First-principles data

crystal, symmetry, system, theory, remark, volume [Å³/atom], measured
CaAg₂Sn, "Fm-3m, #225", -, r2SCAN meta-GGA, -, 21, -
Ca₂MgPAs, "Cmc2₁, #36", biaxially strained by +0.8% in the (010) plane, WC, -, 24, -
Mg₁₂ZnIn₃, "P4/mmm, #123", -, r2SCAN meta-GGA, -, 22, -
Cr₃S₄, "R-3, #148", pressure: 8 GPa, DFT (PBEsol), -, 14, Cr3S4 (C2/m) at ambient pressure: volume = 15.71 Å³/atom (diffraction)
LiThIr₄, "F-43m, #216", -, r2SCAN meta-GGA, -, 18, -
WSTe, "P-3m1, #164", biaxially strained by +2.4% in the (0001) plane, r2SCAN+rVV10, -, 23, -
In2GeS4, I-4m2, -, r2SCAN meta-GGA, -, 22, -
HgTl₂PbBr₄, "C2/m, #12", -, SevenNet-l3i5 (machine-learned potential), doubtful: it relaxed to a cell whose proportions differ from the given one's by over 8%, 39, -
CuPdS2, P21/c, -, r2SCAN meta-GGA, -, 17, -
brannerite-type MgV₂O₆, -, -, optB86b-vdW, -, 11, volume = 11.28 Å³/atom (diffraction)
BaAu₂Sn₂, "P2₁/m, #11", -, HSE06 hybrid DFT, -, 26, "BaAu2Sn2 (P4/nmm): volume = 25.76 Å³/atom (273 K, diffraction)"
ZrPd₆Cu, "P4/mmm, #123", -, r2SCAN meta-GGA, -, 15, -
Ca₂Eu₂As₂O, "Cmm2, #35", superlattice with 2/2 periodicity, DFT (PBEsol), -, 23, -
Zr₄RhIr₂, "R-3m, #166", -, r2SCAN meta-GGA, -, 20, -
C₆H₁₆F₂N₄O₂, "P1, #1", -, r2SCAN+rVV10, -, 8, "volume = 8.15 Å³/atom (293 K, diffraction)"
C2N2O2Se, Pnma, at 1 GPa, PET-MAD-S 1.6+D3(BJ) (machine-learned potential), -, 14, -